Calculated properties

Q: What does r²SCAN give for Li3Zn(CO3)(PO4) (space group P21)?
A: The computed least direct gap is 5.65 eV.

Task: estimate the HSE06 result for NaMnICl2 (space group #11).
Answer: computed least direct gap 4.40 eV and computed band gap with spin-orbit coupling 4.24 eV

Task: estimate the HSE06 result for NaSnSbTe3 (space group P3m1).
Answer: computed least direct gap 0.75 eV

Task: estimate the HSE06 result for Fr2RbCrF6 (space group #225).
Answer: computed least direct gap 5.95 eV and computed band gap with spin-orbit coupling 5.91 eV

Q: What does HSE06 give for Cs2K2BeAs2 (space group #166)?
A: The computed least direct gap is 1.98 eV and the computed band gap with spin-orbit coupling is 1.73 eV.

Experiment gives Ho2O3 (Ia-3) a band gap of 5.3 eV.
Q: What does HSE06 give for cubic Ho2O3 (remark: 4f levels left out)?
A: The computed least direct gap is 5.55 eV.

Task: estimate the HSE06 result for Ca3Al2As4 (space group #15).
Answer: computed least direct gap 1.73 eV and computed band gap with spin-orbit coupling 1.70 eV

Q: What does HSE06 give for ZnMnP2O7 (space group #2)?
A: The computed least direct gap is 4.70 eV.

Task: estimate the HSE06 result for KLiHg2Br6 (space group #148).
Answer: computed least direct gap 3.49 eV, computed band gap with spin-orbit coupling 3.36 eV and computed least direct gap with spin-orbit coupling 3.36 eV

Q: What does HSE06 give for CsLiSiAs2 (space group #67)?
A: The computed least direct gap is 1.51 eV and the computed band gap with spin-orbit coupling is 1.51 eV.

Q: What does r2SCAN+U give for CaNi2O4 (space group #13)?
A: The computed least direct gap is 0.74 eV.

Task: estimate the HSE06 result for Li2BaCoO4 (space group #121).
Answer: computed least direct gap 2.94 eV

Q: What does HSE06 give for Ti2O2F3 (space group Cc)?
A: The computed least direct gap is 1.59 eV.

Task: estimate the HSE06 result for Ba2YF7 (space group #15).
Answer: computed least direct gap 9.25 eV and computed band gap with spin-orbit coupling 9.21 eV

Task: estimate the HSE06 result for K2TlAlF6 (space group #148).
Answer: computed least direct gap 6.36 eV, computed band gap with spin-orbit coupling 6.03 eV and computed least direct gap with spin-orbit coupling 6.09 eV

Q: What does HSE06 give for Cs26B2P6Te7 (space group #147)?
A: The computed least direct gap is 0.99 eV.

Task: estimate the HSE06 result for Bi6WO12 (space group #148).
Answer: computed least direct gap 3.67 eV, computed band gap with spin-orbit coupling 2.83 eV and computed least direct gap with spin-orbit coupling 3.18 eV

Task: estimate the HSE06 result for AsO2 (space group #15).
Answer: computed least direct gap 3.54 eV and computed band gap with spin-orbit coupling 3.52 eV

In experiments on CoBr2 (P-3m1), the band gap is 3.0 eV (film, 1 layer, scanning tunnelling spectroscopy).
Task: estimate the HSE06 result for CoBr2 (space group #62).
Answer: computed least direct gap 3.55 eV

As measured, ZnTe (F-43m) has a band gap of 2.26 eV (298 K) and a band gap of 2.26 eV (cubic, 300 K).
Task: estimate the HSE06 result for sphalerite ZnTe.
Answer: computed least direct gap 2.32 eV, computed band gap with spin-orbit coupling 2.01 eV and computed least direct gap with spin-orbit coupling 2.01 eV

Q: What does HSE06 give for C30H38N4O6S2 (space group #2)?
A: The computed least direct gap is 4.28 eV and the computed band gap with spin-orbit coupling is 4.22 eV.

Q: What does HSE06 give for KTl2YCl6 (space group #14)?
A: The computed least direct gap is 5.29 eV, the computed band gap with spin-orbit coupling is 4.94 eV and the computed least direct gap with spin-orbit coupling is 4.94 eV.

Experiment gives Tl2Hg3Se4 (C2/c) an optical gap of 1.57 eV (at an unstated temperature).
Q: What does B3LYP give for Tl2Hg3Se4 (space group #15) (remark: it relaxed far from the starting structure)?
A: The computed least direct gap is 2.79 eV.

Q: What does HSEsol give for Sc4Ti3O12 (space group #2)?
A: The computed least direct gap is 4.61 eV, the density is 4.32 g/cm³ and the energy above competing phases is 13 meV/atom.